Simulation summary

- cubic VZn3 in Pm-3m: PBEsol elastic stiffness coefficient c44 98.82 GPa, ν (Hill average) 0.265, longitudinal sound velocity vl (polycrystalline) 5.527 km/s, transverse elastic wave velocity in the polycrystal 3.125 km/s, Debye temperature from elastic wave velocities 436.2 K
- K2NiF4-type strontium orthotitanate: r2SCAN+U calculated min. direct gap 2.78 eV
- cubic Y3ScSb4 in Pm-3m: PBEsol bulk modulus 66 GPa
- tetragonal CuS2 (copper disulfide) in P-421m: r2SCAN+rVV10 mass density 3.91 g/cm³, E_compound − E_competing phases 59 meV/atom, cohesive energy (E_coh) 3.58 eV atom⁻¹, DOS(EF) 0.62 per eV per atom [experimental value: CuS2 (pyrite type, Pa-3): density = 4.24 g/cm³]
- tetragonal Na2CdSiS4 in I-4: r2SCAN optical dielectric constant calculated with r2SCAN 3.98
- tetragonal NaZnSb (sodium zinc antimonide) in P4/nmm, (001) plane strained biaxially by -2%: PBEsol a 4.306 Å, length of lattice vector c 7.509 Å, mass density 5.012 g/cm³, nearest-neighbor distance averaged over all atoms 2.879 Å, shortest Zn–X distance (X in the first shell) 2.728 Å, longest center-to-vertex distance in the Zn coordination polyhedron 2.728 Å [experimental value: unstrained NaZnSb (tetragonal PbClF (Cu2Sb) type, P4/nmm): a = 4.42, c = 7.478 Å (single crystal, 173 K, single-crystal X-ray diffraction)]
- Os2FeSi in Fm-3m: r2SCAN mean atomic volume 13 Å³ per atom
- hexagonal Pa5SnSb3 in P63/mcm: PBEsol, quasi-harmonic to first order average linear thermal expansion coefficient at 300 K (PBEsol) 8.8 10⁻⁶/K, average linear thermal expansion coefficient from 300 to 1000 K calculated with PBEsol 9.5 10⁻⁶/K, Grüneisen γ (PBEsol, 300 K) 1.66, thermal pressure coefficient αK_T at 300 K (PBEsol) 2.83 MPa/K
- α-germanium telluride: PBEsol mean atomic volume 26 Å³ per atom [experimental value: GeTe (Fm-3m): volume = 27.16 Å³/atom (diffraction)]
- rhombohedral CuHgTeI in R3m: HSE06 calculated min. direct gap 0.95 eV
- TmAu3 in Pmmn: PBE mass density 16.06 g/cm³, E_compound − E_competing phases -16 meV/atom, DOS(EF) 0.34 per eV per atom
- tetragonal CePO4 (cerium(III) phosphate) in I41/a: r2SCAN formation energy from the elements -3.2 eV atom⁻¹ [experimental value: CePO4 (monazite, P21/c): formation enthalpy = -1978 kJ/mol (298 K)]
- antifluorite Li2Se in Fm-3m: PBEsol (remark: without LO-TO splitting) ω_max(Γ) 352 1/cm
- cubic Li (lithium metal) in Im-3m, at 1 gigapascals: PBEsol density of states N(E) averaged over approximately EF ± 0.2 eV 0.473 states/eV per atom, ⟨vF⟩ 8.320 10⁵ m/s, direction-averaged ωp 6.864 eV, mean ρ0 × λ over crystal directions 9.015 10⁻¹⁶ Ω m² [experimental value: Li (Im-3m) at ambient pressure: plasma energy = 6.4 eV (by fitting optical data)]
- rhombohedral Cs2Au3TlAs2 in R-3m: r2SCAN optical dielectric constant calculated with r2SCAN 10.38
- orthorhombic LiLaMgNiIn2 in Cmcm: PBE formation energy from the elements -0.3 eV atom⁻¹